We ran DFT-HSE06 on Sr2LaFe3O9 (space group P-3m1) (+1% biaxial strain in the (0001) plane) and found that its largest spin moment on one atom is 3.898 μB. In the lab, unstrained Sr2LaFe3O9 (P-3c1) shows an ordered moment of 3.28 μB (for Fe, 5 K, neutron powder diffraction).

We ran DFT-HSE06 on ludlockite PbFe4As10O22 (-0.5% equibiaxial strain in (001)) (remark: not the ground state) and found that its largest spin moment on one atom is 4.204 μB.

We ran PBEsol+SOC on orthorhombic Cu2MnZrTe4 (space group Fmm2) and found that its largest spin moment on one atom is 4.035 μB and its largest orbital moment on one atom, in size is 0.037 μB.

We ran DFT-HSE06 on orthorhombic Ag2CuF4 (space group Cmce) (+0.5% equibiaxial strain in (001)) and found that its largest spin moment on one atom is 0.768 μB.

We ran DFT-HSE06 on the monoclinic NiV2O6 (001) surface (space group C2/c) (thickness t = 5.3 Å) and found that its largest spin moment on one atom is 1.721 μB.

We ran DFT-PBEsol on tetragonal CoPd7Si2 (space group I4/mmm) and found that its largest spin moment on one atom is 2.082 μB.

When trigonal FeI3 (space group P-31m) is calculated with DFT-r2SCAN, the largest spin moment on one atom is 3.851 μB.

When Pd6CoAl2 (space group Fmmm) is calculated with DFT-r2SCAN, the largest spin moment on one atom is 2.153 μB.

We ran DFT-PBEsol on the orthorhombic IrF4 (010) surface (space group Fdd2) (thickness t = 11.9 Å) and found that its largest spin moment on one atom is 1.323 μB.

When triclinic FeWCl7 (space group P1) is calculated with HSE06+D3(BJ), the largest spin moment on one atom is 3.564 μB.

We ran DFT-HSE06 on the cubic HoOH (110) surface (space group F-43m) (thickness t = 9.2 Å) and found that its largest spin moment on one atom is 3.946 μB.

When rhombohedral BaNiS2O8 (space group R-3) (using the BaNiSe2O8 cell parameters) is calculated with PBE0, the largest spin moment on one atom is 1.796 μB and the median energy of the optical transitions is 16.28 eV.